Computed values

compound; symmetry; system; lab value; method; cell volume per atom [Å³/atom]
L12 TiRh3; -; +3% uniaxial strain parallel to [111]; unstrained TiRh3 (Pm-3m): volume 13.96 Å³/atom (diffraction); BEEF-vdW; 14.7
monoclinic Li2CeS3; C2/c, No. 15; -; -; DFT-r2SCAN; 20.2
full-Heusler HfNi2Sn; -; -; volume 15.19 Å³/atom (diffraction); DFT-PBEsol; 14.9
TiPd5Al4; P4/mmm; -; -; DFT-r2SCAN; 14.5